Simulation summary

DFT-r2SCAN predicts that B2 ruthenium aluminide has a density of states within about 0.4 eV of the Fermi energy of 0.703 states/eV per atom.
DFT-PBE predicts that Cu4BrCl3 (P-43m) has an average volume per atom of 20.8 Å³ per atom.
r²SCAN+rVV10 predicts that ThNI (thorium nitride iodide) (#129) has an effective hole mass m<sub>h</sub>* along the direction of largest mass of 5.90 m0, a VB1–VB2 splitting at the VBM of 0.00 eV, a minimum CB to CB+1 separation ΔE<sub>min</sub> around the CBM of 0.55 eV, a minimum splitting between the top two valence bands near the VBM of 0.00 eV and a limited electron density-of-states effective mass of 0.73 m0.
r²SCAN+D4 predicts that C<sub>4</sub>N<sub>3</sub>Cl<sub>7</sub> (#6) has a formation energy with respect to competing phases of 305 meV/atom.
DFT-PBEsol gives bcc niobium a compression modulus of 183 GPa. Experiment gives Nb (Im-3m) a bulk modulus of 171 GPa (isothermal, K' fixed at ultrasonic value, high-pressure X-ray diffraction).
DFT-PBEsol gives 10H-zinc sulfide (+0.8% biaxial strain in the (10-10) plane) a computed bandgap of 2.01 eV. In the lab, unstrained ZnS (sphalerite, F-43m) shows a band gap of 3.6 eV.
r²SCAN+U predicts that Co<sub>2</sub>As<sub>2</sub>O<sub>7</sub> (cobalt pyroarsenate) (#162) has a min(E<sub>non</sub>-FM) − E<sub>FM</sub> of -5 meV per magnetic atom.
evGW0 gives MgMoO<sub>4</sub> (magnesium molybdate) (#152) a computed bandgap of 8.21 eV. In experiments on MgMoO4 (C2/m), the band gap is 4.97 eV (single crystal, optical absorption edge).
DFT-r2SCAN predicts that NiZnGe (F-43m) has a calculated density of 7.47 g/cc, a formation energy with respect to competing phases of 48 meV/atom, an atomization energy per atom of 3.50 eV atom⁻¹ and an electronic DOS g(E<sub>F</sub>) of 0.42 per eV per atom.
DFT-PBEsol gives rutile tin dioxide (#136) an average volume per atom of 12.2 Å³ per atom. Experimentally, SnO2 (P42/mnm) has a volume of 11.92 Å³/atom (diffraction).
rev-vdW-DF2 gives a sheet of GeBiSbTe4 (P21/m) (2-layer) a cleaving energy of 0.31 J m-2.
DFT-PBEsol gives AlZnLi<sub>2</sub> (#216) an electrical resistivity of a square nanowire 8 nm wide at room temperature of 17.5 μΩ-cm and an electron–phonon resistivity ρ<sub>e</sub>-ph at room temperature times mass density of 17.9 μΩ cm g/cm³.
r²SCAN+rVV10 gives Mg<sub>5</sub>BaP<sub>4</sub> (#13) a calculated density of 2.82 g/cc, a formation energy with respect to competing phases of 77 meV/atom and an atomization energy per atom of 3.44 eV atom⁻¹.
DFT (LDA) predicts that hexagonal WC (P-6m2) (at 2.5 GPa) has a density of states within about 0.2 eV of the Fermi energy of 0.149 states/eV per atom, an isotropically averaged Drude plasma energy of 3.460 eV, an in-plane Drude plasma frequency of 3.522 eV, a free-carrier plasma energy in the c direction of 3.333 eV, a mean ρ<sub>0</sub> × λ over crystal directions of 23.48 10⁻¹⁶ Ω m² and a (ρλ)_ab of 22.13 10⁻¹⁶ Ω m².
r²SCAN+rVV10 predicts that TaIrTe<sub>4</sub> (#11) has a hyperbolic bandwidth of 0.09 eV, a C*<sub>ab</sub> of 2, a lightness index L* of 71, an a* (+ red, − green) of -2, a CIE b* of 0.00 and an integrated solar absorptance A<sub>sol</sub> of an optically flat surface of 61 %.
DFT-r2SCAN gives ZnHgGeS<sub>4</sub> (#82) a computed Kane energy at the minimum direct band gap of 5.90 eV.
DFT-PBEsol predicts that ilmenite sodium niobate has an E<sub>form</sub> of -2.61 eV atom⁻¹. Experiment gives NaNbO3 (orthorhombic, Pbcm) a formation enthalpy of -1287 kJ/mol (298 K).
r²SCAN+rVV10 predicts that GeH<sub>4</sub> (germane) (#44) has a calculated density of 2.27 g/cc, a formation energy with respect to competing phases of 228 meV/atom and an atomization energy per atom of 2.46 eV atom⁻¹.
EAM (force field) predicts that AgCuAl (P3m1) has an average volume per atom of 15.4 Å³ per atom.
DFT-r2SCAN gives BaLiBr<sub>3</sub> (#63) an ε<sub>∞</sub> of 3.35, a lowest optical phonon frequency at Γ of -88 cm^-1 and a highest zone-centre phonon wavenumber with the longitudinal-optical (LO) correction of 317 cm^-1.
DFT-r2SCAN predicts that Ru<sub>2</sub>LaGe<sub>2</sub> (#139) has a phonon-limited resistivity at room temperature along the most conductive direction (r2SCAN) of 11.22 μΩ-cm, a r2SCAN electrical resistivity anisotropy ratio (max/min) of 2.73, a Ziman resistivity ρ<sub>e</sub>-ph at T = 77 K (r²SCAN) of 3.28 μΩ-cm, a r2SCAN relative temperature coefficient of the electron-phonon resistivity, d(ln ρ)/dT, at room temperature of 0.36 % per K, a Drude scattering time τ at room temperature of 15.9 fs and a Drude plasma frequency calculated with r2SCAN of 3.98 eV.
SevenNet-0 (machine-learned potential) gives LuIn2Ga (P4/mmm) a Voigt–Reuss–Hill shear modulus of 11.11 GPa, a polycrystalline Young's modulus (Hill) of 31.16 GPa, an elastic constant C<sub>11</sub> of 68.25 GPa, an elastic constant C<sub>12</sub> of 47.30 GPa, an elastic constant C<sub>13</sub> of 50.30 GPa and an elastic constant C<sub>33</sub> of 53.53 GPa.
DFT-PBEsol gives ZrIn (P4/nmm) (on the lattice of ZrAg) a computed bandgap of 0.00 eV.
DFT-r2SCAN gives SnTl<sub>3</sub>Zr<sub>5</sub> (#193) a magnetic moment of 0.00 μB/atom.
DFT-PBEsol predicts that AlMoWNi (#216) has a lowest ω<sub>opt</sub>(Γ) (< 0 if imaginary) of 176.9 cm^-1, an EPC constant λ of 0.434 and an average distance an electron travels between collisions at room temperature of 3.477 nm.
DFT-PBE predicts that Li<sub>2</sub>HF<sub>3</sub> (#187) has a computed direct gap E<sub>g</sub>^dir of 7.73 eV.
r²SCANh predicts that Li3AsSe4 (I-42m) has a magnetic moment of 0.00 μB/atom.
r²SCAN+rVV10 predicts that BeICl (Ima2) has a magnetic moment of 0.00 μB/atom.
DFT-PBEsol gives AlGa<sub>2</sub>P<sub>3</sub> (#156) an elastic constant C<sub>13</sub> of 42.45 GPa, an elastic constant C<sub>33</sub> of 171.6 GPa, an elastic constant C<sub>44</sub> of 44.41 GPa, a Hill-averaged Poisson ratio of 0.254, a Vickers hardness predicted by an empirical model of 7.607 GPa and an aggregate compressional wave velocity V<sub>P</sub> of 6.560 km s⁻¹.
a calculation of effective masses (r²SCAN on HSE06's structure, without spin-orbit coupling) gives Zn<sub>3</sub>SeS<sub>2</sub> (#36) a minimum eigenvalue of the hole effective-mass tensor of 0.27 m0, an effective hole mass m<sub>h</sub>* along the direction of largest mass of 6.346 m0 and a VB1–VB2 splitting at the VBM of 0.24 eV.
r²SCAN+D3(BJ) predicts that a 2D sheet of Sn<sub>3</sub>Se<sub>2</sub>S<sub>4</sub> (#2) (1 layer) has a cleaving energy of 0.28 J m-2.
r²SCAN+SOC predicts that Ti<sub>2</sub>ZrHfN<sub>4</sub> (#99) (remark: doubtful: it includes the strain energy of another functional's geometry) has an E<sub>form</sub> of -1.89 eV atom⁻¹.